Calculated properties

Pm₂PrCe₃N₆ [No. 12]; r2SCAN; Ce-5d N(E_F) per eV per Ce atom 0.17; Ce-4f N(E_F) per eV per Ce atom 1.50; Pr-5d N(E_F) per eV per Pr atom 0.36; Pm-5d N(E_F) per eV per Pm atom 0.31; N-2p N(E_F) per eV per N atom 0.035
12R-CrNaCs₂F₆; r2SCAN+U (remark: the magnetic order is undecided); maximum local magnetic moment 2.42 Bohr magnetons; magnetisation μ_0M 0.21 T; min(E_non-FM) − E_FM 0.0 meV per magnetic atom
P-3m1 SnS2(0001) on P-3m1 CaO2H2(0001); r2SCAN+rVV10; work of separation 0.258 J m-2; smallest cross-interface atomic separation 2.87 Å; interface dipole Δ 0.357 eV
Ti2CN [P3m1]; r2SCAN+SOC; heat of formation -1.53 eV/atom
Sn₃GeO₈ [No. 71], hole carriers; HSE06+SOC; S (300 K, doping 1e+18 cm⁻³) 543 μV/K; S (300 K, doping 1e+19 cm⁻³) 346 μV/K; S (300 K, doping 1e+20 cm⁻³) 163 μV/K; S (300 K, doping 1e+21 cm⁻³) 48 μV/K
ScTe3 [Cmcm]; r2SCAN+rVV10; Im ε_inter at ħω = 0.5 eV 21; Im ε_inter at ħω = 0.75 eV 31; Im ε_inter at ħω = 1 eV 20; Im ε_inter at ħω = 1.25 eV 8.8; Im ε_inter at ħω = 1.5 eV 6.4; Im ε_inter at ħω = 2 eV 10
AlInSrTe₄ [No. 125]; r2SCAN+rVV10; bulk-to-shear modulus ratio 1.70; longitudinal sound velocity 3.08 km/s; speed of sound (transverse waves) 1.77 km/s; average acoustic velocity 1.96 km/s; Debye temperature θ_D 179 K; κ_L,min 0.35 W/m-K
DyPd2Si2 [I4/mmm]; r2SCAN (remark: metallic, and in good metals electrons carry most of the heat); electronic thermal conductivity from the Wiedemann–Franz law at room temperature 51 W/m-K; bulk-to-shear modulus ratio 2.43; longitudinal sound velocity 5.12 km/s; speed of sound (transverse waves) 2.64 km/s; average acoustic velocity 2.96 km/s; Debye temperature θ_D 343 K; κ_L,min 0.88 W/m-K
CrP2 [P63/mmc]; r2SCAN; V/N 14.4 Å3/atom
HfRu₂Si [No. 225], hole carriers; HSE06+SOC; (PF/τ)_max (300 K) 4.4 ×10¹⁰ W/(m K² s); (PF/τ)_max (600 K) 14 ×10¹⁰ W/(m K² s); (PF/τ)_max (900 K) 26 ×10¹⁰ W/(m K² s)
Cd₅Se₄S [No. 160]; r2SCAN+rVV10; shear elastic modulus 15 GPa; Young's modulus E 41 GPa
Ca2Rh5Ga2Sn [P4/mbm]; r2SCAN; nearest-neighbour Rh–Ga distance 2.45 Å; nearest-neighbour Rh–Sn distance 2.73 Å; nearest-neighbour Ca–Ga distance 2.89 Å
C12H8O2S [C2/c]; B3PW91; theoretical E_g 4.23 eV
MnLi₂Br₆ [No. 162]; r2SCAN+U+rVV10; on-site magnetic moment m_Mn 3.56 Bohr magnetons; on-site magnetic moment m_Br -0.09 Bohr magnetons
B₂₇-TiB(210) grown on cubic HfN(100); r2SCAN+rVV10; work of separation 3.86 J m-2; smallest cross-interface atomic separation 2.25 Å; contact potential difference V_CPD 2.17 eV
Mg2Cu2HfSiO8 [C2/m]; PBEsol; density of states within about 0.4 eV of the Fermi energy 0.488 states/eV per atom; DOS spin polarization near E_F -65.67 %; largest on-site spin moment 0.588 Bohr magnetons
AgPt [No. 59]; HSE06; density of states within about 0.4 eV of the Fermi energy 0.313 states/eV per atom
Ga₂Ni₈NbTi [No. 2]; HSE06; heat of formation -0.29 eV/atom
Nb₅Te₄ [No. 87], Ir in dilute solid solution; r2SCAN (remark: it replaces Nb); enthalpy of solution at saturation 2.34 eV; volume change ΔV 5.2 Å³ per solute atom
MnScCl6 [C2]; r2SCAN+U+rVV10 shifted to the HSE06 gap; theoretical onset–gap separation (E_onset − E_gap) 0.17 eV; lowest photon energy with direct absorption coefficient α_dir ≥ 10 μm⁻¹ 2.54 eV; direct absorption coefficient at 589 nm 0.00 per μm; ideal PCE at 0.5 μm absorber thickness (direct transitions only) 17.6 %
AlRh [No. 198]; PBEsol+DMFT; maximum dynamically screened moment of a d shell in the paramagnetic state 0.028 Bohr magnetons; largest unscreened (instantaneous) d-shell local moment 1.125 Bohr magnetons
In₂CuCo [No. 123], neutral In-on-Co antisite (InCo), 32-atom cell, from the pure elements; r2SCAN+rVV10 (remark: doubtful: it includes the strain energy of another functional's geometry); E_f 1.66 eV
V₂NiS₄ [No. 12]; r2SCAN; net magnetic moment μ 0.29 Bohr magnetons per atom
Ga₃Zn₆La₂ [No. 189]; r2SCAN; ω_p 3.23 eV; rms Fermi velocity ⟨v_F²⟩^(1/2) 3.97 ×10⁵ m/s; product of resistivity and mean free path 20.7 ×10⁻¹⁶ Ω m²; lowest Drude plasma frequency 2.88 eV; maximum plasma frequency 3.82 eV; resistivity × MFP along the best axis 14.4 ×10⁻¹⁶ Ω m²
AlGaIn₂Sb₄ [No. 82]; HSE06; theoretical E_g 0.86 eV
SnSbF₅ [No. 57]; r2SCAN+rVV10; tin 5s occupation number per atom 1.8; Sn 5s-band center vs. VBM (occupied states) -2.58 eV; tin 5p occupation number per atom 0.8; Sn 5p-band center vs. VBM (occupied states) -3.50 eV; antimony 5s occupation number per atom 1.7; Sb 5s-band center vs. VBM (occupied states) -5.55 eV
Zr₂N₂O [No. 12], neutral Zr monovacancy (VZr) (5-fold site), 30-atom cell; PBEsol; net μ_spin per cell 2 Bohr magnetons; largest on-site spin moment 0.354 Bohr magnetons
SnCa₄Te₅ [No. 12], carriers: holes, per-atom: 0.1; r2SCAN; r2SCAN superconducting transition temperature at a doping of 0.1 holes per atom 7.5 K; r2SCAN-based critical temperature for superconductivity in anisotropic theory under p-type doping of 0.1 holes per atom 7.7 K; r2SCAN electron-phonon coupling constant λ at a doping of 0.1 holes per atom 1.20; r2SCAN ω_ln for hole doping of 0.1 per atom 6.9 meV
GaAs0.75Sb0.25/In0.4375Al0.125Ga0.4375As on GaAs(001); HSE06+SOC; band offset CBM(second layer) − CBM(first layer) -0.227 eV; band offset VBM(first layer) − VBM(second layer) 0.288 eV; theoretical energy gap of the first layer 0.941 eV; theoretical energy gap of the second layer 1.00 eV
Sn₂S₃ [No. 11], at 300 K; r2SCAN+rVV10; lattice thermal conductivity 2.4 W/m-K; isotopically pure κ_ph 2.4 W/m-K; polycrystalline lattice thermal conductivity (100 nm grain size) 1.7 W/m-K; lattice thermal diffusivity 1.5 mm²/s; heat capacity at constant volume (C_v) 1.59 MJ/(m³ K); heat-capacity-weighted anharmonic linewidth-to-frequency ratio in percent 3.1
PbSO3 [Pnma]; r2SCAN shifted to the HSE06 gap+SOC; RI (long-wavelength limit) 2.07; high-frequency relative permittivity 4.28; optical constant n at 589 nm 2.13; optical birefringence (λ → ∞) 0.025; double refraction for 589 nm light 0.036; Abbe coefficient 24 [experiment: PbSO3 (P21/m): refractive index 2.052 (at 589 nm, immersion liquids)]
rhombohedral NiBr₂(0001) grown on orthorhombic Rb₂S₃(110); r2SCAN+rVV10; work of separation 0.234 J m-2; smallest cross-interface atomic separation 3.49 Å; interface dipole Δ 1.41 eV